At the r2SCAN+rVV10 level, Fm-3m Al(100) on P4/nmm LaOF(001), fit 3 (remark: this method failed a lab check: work of separation) shows a work of separation of 0.910 J m-2.

At the r2SCAN+rVV10 with HSE06 band edges level, N replacing Se in monoclinic indium monoselenide shows a zero-phonon line (ZPL) for electron capture at q = 0 of 1.26 eV, a Franck–Condon shift for electron capture at charge 0 of 0.44 eV, an average vibrational quantum for electron capture by a centre of charge 0 of 20 meV, a Huang–Rhys factor (lower bound) for electron capture in the 0 charge state of 21.6, a classical barrier height E_b for radiationless electron capture at defect charge 0 of 0.38 eV and a vertical emission energy for radiative electron capture by the 0 state of 0.82 eV.

At the MS2 level, TaZnAl2 [P4/mmm] shows an electronic density of states near the Fermi level (within about 0.2 eV) of 0.445 states/eV per atom, a Fermi-surface average of v_F of 5.958 10⁵ m/s and a relative energy vs. the I4/mmm polymorph of 24.26 meV/atom.

At the r2SCAN meta-GGA level, OsK3N3 [#63] shows an average QTAIM charge of K of 0.82 e, an average QTAIM charge of Os of 1.26 e and an average QTAIM charge of N of -1.23 e.

According to r2SCAN shifted to the HSE06 gap, Ce2NaN3 [#71] has a refractive index along the a axis at 589 nm of 3.39, a refractive index n_b at 589 nm of 3.03 and a refractive index at 589 nm for light polarized along c of 3.15.

In experiments on Ga (Cmce), the density is 5.904 g/cm³ (near STP) and the cohesive energy is 2.81 eV per atom (0 K). At the r2SCAN meta-GGA level, fcc gallium shows a crystallographic density D_x of 6.47 g/cm3, an E_coh of 2.70 eV per atom and an electronic density of states at the Fermi level N(E_F) of 0.40 per eV per atom.

According to PET-OMat-S (machine-learned potential), dimanganese boride [#140] has a frequency of the lowest Γ-point optical mode (negative values denote imaginary frequencies) of 201.6 1/cm.

According to r2SCAN+rVV10, ULi2K2Se4 [#12] has an electron mass parallel to the b-axis of 3.0 m₀ and an electron effective mass in a direction tilted 6 degrees from the a axis of 15 m₀.

At the r2SCAN meta-GGA level, L21 ZrFe2Si shows a distance between the nearest iron and silicon atoms of 2.55 Å and a distance between the nearest iron and zirconium atoms of 2.55 Å.

At the HISS level, YLiSSe [#160] shows an average volume per atom of 21.6 Å³ per atom.

According to LDA+SOC, Al2ZnMo [#119] has an average volume per atom of 14.1 Å³ per atom.

At the r2SCAN+rVV10 level, RuBaP2O7 [#14] shows a crystallographic density D_x of 4.69 g/cm3, an energy relative to competing phases of 114 meV/atom and an E_coh of 5.60 eV per atom.

At the r2SCAN meta-GGA level, CsTcP2O8 [#148] shows a Tc 4d partial density of states at the Fermi level per eV per Tc atom of 0.95, a P 3p partial density of states at the Fermi level per eV per P atom of 0.007 and an O 2p partial density of states at the Fermi level per eV per O atom of 0.12.

At the MACE-MPA-0 (machine-learned potential) level, FeMoV2 [#225] shows a frequency of the lowest Γ-point optical mode (negative values denote imaginary frequencies) of 234.0 1/cm.

According to r2SCAN+rVV10, indium nitride (11-20) with a NiMnSb(100) overlayer, coincidence cell 3 has a minimum interfacial distance of 1.86 Å and an interface dipole potential of -0.763 eV.

According to HSE06 hybrid DFT, the Mn-Si pair (Mn_Ga–Si_Ga) in gallium nitride has a binding energy for p-type limit, E_F = E_v (positive if bound) of -0.70 eV, a binding energy for E_F = E_v + E_g/2 (positive if bound) of 0.59 eV, a binding energy for n-type limit, E_F = E_c (positive if bound) of 0.59 eV and a binding energy for neutral pair from neutral constituents (positive if bound) of 2.18 eV.

In the lab, In3S4 (Fd-3m) shows a volume of 22.02 Å³/atom (diffraction). According to DFT (PBEsol), In3S4 [#227] (compare: mixture) has a volume V from the PBE functional revised for solids (PBEsol) of 23.71 Å³ per atom and a PBEsol formation enthalpy ΔH_f at 0 K of -0.525 eV per atom.

According to MACE-MPA-0 (machine-learned potential), Al7Cu6Co [#10] (remark: without LO-TO splitting) has a highest optical phonon frequency at Γ of 331 1/cm.

According to r2SCAN meta-GGA, a NiSi3 gate electrode on alumina (remark: a learned potential made the glass; this method failed a lab check: effective work function on HfO₂) has a Φ_m,eff of 4.024 eV.

At the HSE06 hybrid DFT level, a Si monovacancy in CdCu2SiTeSe3 [#8] shows a double donor level (+2/+1) above E_v of 0.60 eV, a double donor level (+2/+1) below E_c of 0.78 eV, a double acceptor level (-1/-2) above E_v of 0.82 eV and a double acceptor level (-1/-2) below E_c of 0.55 eV.

According to r2SCAN meta-GGA, CrCs3H6 [#225] has a max. atomic-sphere spin moment m_s of 2.17 μB.

At the r2SCAN+U and HSE06 level, rhombohedral lanthanum ferrite shows a centre of the most intense infrared absorption band of 297 1/cm, a band strength A of the most intense IR absorption of 2446 km/mol, a total IR intensity of 5544 km/mol and a frequency of the highest polar LO mode of 667 1/cm.

At the r2SCAN+rVV10 level, amorphous Ta0.5La0.25Nb0.25O2.25 (remark: a learned potential made the glass) shows a c_v (harmonic, 100 K) of 0.150 J/(g K), a c_v (harmonic, 150 K) of 0.217 J/(g K), a c_v (harmonic, 200 K) of 0.267 J/(g K), a c_v (harmonic, 250 K) of 0.304 J/(g K), a c_v (harmonic, 300 K) of 0.332 J/(g K) and a c_v (harmonic, 400 K) of 0.369 J/(g K).

According to r2SCAN+rVV10, AuAg5Cl12 [#2] has a magnetic moment per atom of 0.00 μ_B/atom.

At the r2SCAN meta-GGA level, CuZrHfSc [#99] shows an interband imaginary permittivity ε″ at 3 eV of 13 and an interband imaginary permittivity ε″ at 5 eV of 8.2.

At the r2SCAN+rVV10 shifted to the HSE06 gap level, In4Se3S [#31] shows a computed absorption onset relative to the band gap of 0.73 eV, a direct-transition absorption onset at α = 10 × 10⁴ cm⁻¹ of 2.39 eV, a linear absorption coefficient (direct transitions, 589 nm) of 6.8 per μm and an ideal solar cell efficiency for a 0.5 μm thick absorber with direct absorption only of 14.6 %.

According to DD-RSH-CAM, an As monovacancy in Al2GaAs3 [#9] (site 4a: 0.37 0.42 0.12) (remark: further charges may be stable) has a transition level (+3/+1) above E_v of 0.35 eV, a transition level (+3/+1) below E_c of 1.81 eV, a transition level (+1/-1) above E_v of 1.12 eV, a transition level (+1/-1) below E_c of 1.04 eV, a double acceptor level (-1/-2) above E_v of 1.96 eV and a double acceptor level (-1/-2) below E_c of 0.20 eV.

According to r2SCAN meta-GGA, GdBa2SbO6 [#148] has an ab-plane effective electron mass of 0.41 m₀ and an electron effective mass along [001] of 0.40 m₀.

According to r2SCAN meta-GGA, Mg8Sn2Bi [C2/m] has a hyperbolic bandwidth of 0.00 eV and an avg. Im ε_inter for λ from 800 to 2500 nm of 54.

According to r2SCAN meta-GGA, MoSi2-type PdTi2 has a reflectivity (450 nm) of 58 %, a reflectivity (550 nm) of 61 %, a reflectivity (633 nm) of 62 % and a reflectivity (650 nm) of 61 %.

According to r2SCAN meta-GGA, Pt2LaSbAs [#129] has an interband imaginary permittivity ε″ at 3 eV of 11 and an interband imaginary permittivity ε″ at 5 eV of 8.1.

At the r2SCAN meta-GGA level, gallium vanadate [#63] shows a vibrational free energy at 50 K of 78 meV/atom, a vibrational free energy at 100 K of 77 meV/atom, a vibrational free energy at 200 K of 70 meV/atom, a vibrational free energy at 298 K of 56 meV/atom, a vibrational free energy at 600 K of -20 meV/atom and a vibrational free energy at 1000 K of -175 meV/atom.